Computed values

DFT-r2SCAN run on ordered In0.8Ga0.2P (Imm2, No. 44) (remark: without LO-TO splitting) finished: highest optical phonon frequency at Γ = 354 1/cm
DFT-r2SCAN run on Al2Zn3 (Fddd, No. 70) finished: hyperbolic spectral bandwidth Δ(ħω) = 0.00 eV, average interband contribution to Im(ε) in the 800–2500 nm range = 23
r2SCAN+rVV10 run on Pnnm CuSe2(101) on P-3m1 Mg3Sb2(10-11) (remark: this method failed a lab check: work of separation) finished: W_sep = 0.679 J m-2
DFT-r2SCAN run on Ta2Cr3Mn (R-3m) finished: crystallographic density D_x = 11.6 g/cm^3
r2SCAN+U run on NiMo2O4 (Cc) finished: heat of formation = -1.7 eV/atom
DFT-r2SCAN run on Ni4Co4Fe (I4/mmm, No. 139) finished: heat of formation = 0.0 eV/atom
DFT-r2SCAN run on PtCu4Zn5 (P4/mmm) finished: computed fundamental gap including spin–orbit effects = 0.00 eV
DFT-r2SCAN run on Zn8Y3 (Immm, No. 71) finished: ε_2 at 0.5 eV excluding the intraband (Drude) term = 76, ε_2 at 0.75 eV excluding the intraband (Drude) term = 33, ε_2 at 1 eV excluding the intraband (Drude) term = 24, ε_2 at 1.25 eV excluding the intraband (Drude) term = 22, ε_2 at 1.5 eV excluding the intraband (Drude) term = 14, ε_2 at 2 eV excluding the intraband (Drude) term = 7.6
a calculation of effective masses (r2SCAN on HSE06+D3's structure, without spin-orbit coupling) run on Sc2TeSe2 (Immm) finished: ⟨m_h*⟩ = 0.26 m_0, effective hole mass m_h* along the direction of smallest mass = 0.14 m_0, maximum eigenvalue of the hole effective-mass tensor = 0.49 m_0, density of states effective mass of holes m_dh = 0.29 m_0, splitting between the top two valence bands at the VBM = 0.19 eV, closest approach in energy of the top valence band to the next lower band around the VBM = 0.13 eV
r2SCAN+U run on Na3MnSiO7B (P21/m, No. 11) finished: energy above the hull (EAH) = 16 meV atom⁻¹, crystallographic density D_x = 3.13 g/cm^3
RPBE run on (010)-oriented CuNiY3Lu3Ge4 surface (P2/c, No. 13) finished: RPBE molecular adsorption energy of N2 = -1.18 eV
DFT-r2SCAN run on Ag2Ba8P (C2/m, No. 12) finished: magnetic moment = 0.0 μ_B/atom
DFT-r2SCAN run on Al9Co3Si (P63/mmc, No. 194) finished: ε_2 at 3 eV excluding the intraband (Drude) term = 20, ε_2 at 5 eV excluding the intraband (Drude) term = 11
DFT-r2SCAN run on L12 Pt3Co finished: magnetic moment = 0.8 μ_B/atom [measured: saturation moment per atom = 0.7 μB]
DFT-r2SCAN run on Pd5NbZr6 (Immm, No. 71) finished: free-carrier plasma energy without interband screening = 3.79 eV, lowest of the three principal unscreened plasma energies = 3.45 eV, position of the lowest plasmon resonance = 11.97 eV, localized surface plasmon resonance quality factor −ε_1/ε_2 at 633 nm = 0.54, solar absorptance α_s (opaque) = 35 %, visible light transmittance of a 10 nm film = 30 %
r2SCAN+U run on Cu7AgF12 (R-3, No. 148) finished: magnetic polarization J = 0.20 T, spin polarization at the Fermi level = -100 %
DFT-HSE06 run on Ca2SiO3(OH)2 (Pbca), (001) surface, ending in Ca over O, from the bulk band edges finished: E_vac − E_CBM = 0.3 eV
DFT-r2SCAN run on IrNiY2 (P21/m, No. 11) finished: ε_2 at 3 eV excluding the intraband (Drude) term = 12, ε_2 at 5 eV excluding the intraband (Drude) term = 6.4
r2SCAN+U run on PbNiPdO4 (Imma) finished: 4d orbital population per Pd atom (occupied states) = 8.0, barycentre of the filled part of the Pd 4d band referenced to the valence band edge E_v = -4.33 eV, 2p orbital population per O atom (occupied states) = 4.9, barycentre of the filled part of the O 2p band referenced to the valence band edge E_v = -4.12 eV
r2SCAN+rVV10 run on InPS4 (C2/m, No. 12) finished: hole density-of-states effective mass = 3.7 m_0, VB effective density of states at 300 K = 1.8e+20 cm^-3, energy separation between the two highest valence bands = 0.11 eV
DFT-r2SCAN run on Ni2HoCaAs2 (P63/mmc, No. 194) (remark: 4f moments left out) finished: magnetic moment = 0.0 μ_B/atom
DFT-r2SCAN run on (100)-oriented Al2Ir2NiFeZr2 surface (P-4m2, No. 115), ZrFeIrAl-terminated, with ZrNiIrAl beneath finished: vacuum work function = 4.2 eV
vdW-DF3-opt2 run on Cd2Ca (P63/mmc, No. 194) finished: density of states N(E) averaged over approximately E_F ± 0.4 eV = 0.479 states/eV per atom
DFT-r2SCAN run on CoFe3Nd2Si4 (P4/nmm, No. 129) (remark: 4f moments left out; the magnetic order is undecided) finished: magnetic moment = 0.8 μ_B/atom
r2SCAN+rVV10 run on BeCdSn2As4 (I-42m), at 300 K finished: κ_L along a in a single 100 nm grain = 6.3 W/m·K, b-axis lattice thermal conductivity of a single 100 nm grain = 6.3 W/m·K, c-axis lattice thermal conductivity of a single 100 nm grain = 3.8 W/m·K
r2SCAN+rVV10 run on CaF2 (110) (Fm-3m) grown on Rb2S (110) (Fm-3m) finished: W_sep = 0.79 J m-2, minimum interfacial distance = 2.72 Å, dipole-induced potential shift at the interface = 0.02 eV
DFT-r2SCAN run on Heusler Co2MnSi (Fm-3m) finished: ratio of absorption cross-section to particle volume for a small sphere suspended in water at wavelengths of 400 to 700 nm = 6.7 μm²/μm³, ratio of absorption cross-section to particle volume for a small sphere suspended in water at wavelengths of 700 to 1350 nm = 9.8 μm²/μm³
DFT-PBEsol run on B3AlN4 (Amm2, No. 38) (remark: without LO-TO splitting) finished: highest optical phonon frequency at Γ = 1070 1/cm
r2SCAN with HSE06 band edges run on ilmenite-type NbLiO3, interstitial O (O_i) finished: trap level E_t − E_v (+4/+3) = 0.68 eV, trap depth E_c − E_t (+4/+3) = 4.82 eV, trap depth E_c − E_t (+3/+2) = 4.49 eV, trap level E_t − E_v (+2/+1) = 1.26 eV, trap depth E_c − E_t (+2/+1) = 4.24 eV
r2SCAN+U run on ordered Ba0.5Sr3.5MnTi3O12 (Amm2, No. 38) finished: magnetic moment = 0.0 μ_B/atom
r2SCAN+rVV10 run on In3BiTe2 (I4/mmm, No. 139) finished: ε_2 at 3 eV excluding the intraband (Drude) term = 14, ε_2 at 5 eV excluding the intraband (Drude) term = 5.0
DFT-HSE06 run on Nb2TiO6 (P42nm, No. 102) finished: computed bandgap = 0.8 eV